MoAuZn [P4mm] by AM05 -> average DOS within approximately ±0.2 eV of the Fermi level 0.588 states/eV per atom
La2RuSrY [P4/mmm] by PBEsol -> bulk modulus 43 GPa
(10-11) Sb3Sn3Y10 surface [P-62m], Sb termination above Y and, on the other side, 2 Y termination above Sn by r2SCAN -> avg. surface energy γ_s 1.13 J/m^2, isotropic part of the mean tensile surface stress 1.1 N/m
MoNbS8W2 [Pmm2], strained +1.2% in shear between [001] and [100] by PBEsol+DMFT -> largest paramagnetic-state d-shell local moment at long times 0.122 μ_B, largest equal-time local magnetic moment of any d shell 1.738 μ_B, quasiparticle mass enhancement 1/Z 1.086
Br7In3S [P3m1] by r2SCAN+SOC -> SOC-induced valence-band spin splitting 22 meV, SOC-induced conduction-band spin splitting 0.00 meV
Sr2Pt5Ag5 [Pmmm] by r2SCAN -> ρλ along the worst axis 20.1 ×10⁻¹⁶ Ω m²
AlV [P21/m], same cell size and shape as NbAl by PBEsol -> average DOS within approximately ±0.2 eV of the Fermi level 0.788 states/eV per atom, ⟨v_F⟩ 2.427 10⁵ m/s
Mg2GaPN4 [Pmn21], Co on Mg's site by r2SCAN with HSE06 band edges -> unpaired electron number in the q = +1 state 4, unpaired electron number in the q = 0 state 3, unpaired electron number in the q = -1 state 2
CoSi2Tb [Cmcm] by r2SCAN -> Drude plasma frequency 4.7 eV, rms Fermi velocity 0.57 ×10⁶ m/s, total density of states at E_F (spin up + spin down) 0.42 per eV per atom, electron–phonon coupling constant λ 0.48, electron-phonon coupling parameter for transport 0.49, energy below which phonons contribute 50% of the transport coupling constant λ_tr 16 meV
MgGa9Al2 [P4/mmm] by r2SCAN -> ħω_p (intraband, unscreened) 9.97 eV, lowest bare plasma energy over all polarisations 9.35 eV, energy of the lowest plasmon mode 13.99 eV, localised surface plasmon Q factor (−ε_1/ε_2) for 633 nm light 3.2, absorptance averaged over the solar spectrum in the opaque limit 7 %, daylight transmittance of a 10 nm film 8 %
C3KMnN3 [P21/c] by r2SCAN -> average electron effective mass 2.00 mₑ
Cr2O8Sr3 [C2], neutral strontium vacancy (8-fold site), 26 atoms/cell by HSE12s -> computed energy separation between the highest filled and lowest empty states 2.918 eV, M_tot per cell 2 μ_B, maximum atom-resolved spin moment 1.019 μ_B
Li3Pa3Se8 [R-3m] by HSE06 -> computed bandgap energy 0.24 eV
SeZn [P42/mnm] by HSE06 -> computed direct gap E_g^dir 2.55 eV, computed electronic band gap E_g with SOC included 2.41 eV, computed direct gap E_g,dir with spin-orbit coupling included 2.41 eV [lab value: SeZn (zincblende, F-43m): band gap 2.82 eV (direct), band gap 2.67 eV]
Nb2O11P2Sr [R-3m], n-type conduction by r2SCAN+SOC -> peak thermoelectric power factor per relaxation time at 300 K 30 ×10¹⁰ W/(m K² s), peak thermoelectric power factor per relaxation time at 600 K 62 ×10¹⁰ W/(m K² s), peak thermoelectric power factor per relaxation time at 900 K 84 ×10¹⁰ W/(m K² s)
ClKO3 [Pnma] by r2SCAN -> electric field gradient (EFG) V_zz at potassium nuclei -0.99 ×10²¹ V/m², asymmetry parameter η of the K EFG tensor 0.56, K quadrupolar coupling constant C_Q (absolute value) 1.44 MHz, K NQR frequency ν_NQR (highest line) 0.758 MHz, electric field gradient (EFG) V_zz at chlorine nuclei -28.1 ×10²¹ V/m², asymmetry parameter η of the Cl EFG tensor 0.01
Zn5SeTe4 [I-4m2] by PET-OMat-S (machine-learned potential) -> bulk modulus 45 GPa
type-a CuF3K by r2SCAN -> cell volume per atom 13.3 Å^3/atom [lab value: volume 13.49 Å³/atom (diffraction)]
InSiTe [R-3m], Si vacancy by HSE06 (remark: further charges may be stable) -> (−1/−2) thermodynamic transition level above the valence band edge 0.33 eV, (−1/−2) thermodynamic transition level below the conduction band edge 0.58 eV
Br2I2OW [C2/m] by r2SCAN+rVV10 -> shear modulus μ 18.4 GPa, Young's modulus E 45.8 GPa, Poisson's coefficient ν 0.24, mass density 6.00 g/cm3, bulk modulus (K) 19.1 GPa, universal anisotropy 7.6
Ga3Ru [P42/mnm], gallium-site carbon, 4c site (0, 0.5, 0) by HSE06 (remark: further charges may be stable) -> (+1/0) thermodynamic transition level above the valence band edge 0.80 eV, (+1/0) thermodynamic transition level below the conduction band edge 0.00 eV
Mn(BF4)F [C2/c] by r2SCAN+U -> ⟨V_Bader⟩(Mn) 10.5 Å³, ⟨V_Bader⟩(B) 1.0 Å³, ⟨V_Bader⟩(F) 15.9 Å³
O4TiZr [C2], (001) biaxial strain, ε = +3% by r2SCAN -> d_max from O to its first coordination shell 2.246 Å, relative change in the (001) interplanar spacing -3.167 %
CoIrNiTa [Pmmm] by r2SCAN -> logarithmic derivative of the magnetic moment with respect to volume 2.38, bulk modulus (K) 266 GPa
C6H22Cl4N2Sn [P-1] by HSE06 -> computed bandgap energy 5.69 eV
CeRb2S4Sc [P2/m] by r2SCAN+rVV10 shifted to the HSE06 gap -> long-wavelength limit of the optical refractive index n_∞ 2.06, electronic contribution to the dielectric constant 4.24, refractive index n (λ = 589 nm) 2.13, long-wavelength birefringence 0.109, refractive-index anisotropy at 589 nm 0.138, direct optical absorption onset E_onset at 1 μm⁻¹ 2.62 eV
Hf2MoSe8Zr [C2/m] by r2SCAN+rVV10 (remark: not the ground state) -> lowest ω_opt(Γ) (< 0 if imaginary) 56.87 cm⁻¹
Cd24Hg7NbTe32 [Cm] by r2SCAN+rVV10 (remark: the magnetic order is undecided) -> magnetization M 0.05 Bohr magnetons per atom
Cd2TeS [I-42d] by r2SCAN and r2SCAN+rVV10 -> highest linear electro-optical (Pockels) coefficient 4.74 pm/V, largest EO figure of merit n³r 80.6 pm/V, highest n³r normalized by the relative permittivity in the field direction 7.96 pm/V
GeHf3O8 [I-42m], O 1s, reference: IrO2, in space group 136 by r2SCAN -> electron binding energy with the valence band edge E_v taken as zero 528.24 eV, core-electron binding energy shift (ΔCEBE) -1.76 eV, initial-state contribution to the core-level shift -3.49 eV, final-state screening contribution to the chemical shift 1.73 eV
AgGa4La2Ni3 [P-4m2] by r2SCAN -> real dielectric function ε_1(633 nm) -7.3, imaginary part of the dielectric function at 633 nm 15
wurtzite ZnO [P63mc], In on Zn's site next to a vacancy of O by r2SCAN -> pairing energy for In_{Zn} (q = +1) + V_{O} (q = +2) → (In_{Zn}-V_{O}) (q = +3) (positive means attraction) -1.24 eV, pairing energy for In_{Zn} (q = +1) + V_{O} (q = 0) → (In_{Zn}-V_{O}) (q = +1) (positive means attraction) 0.49 eV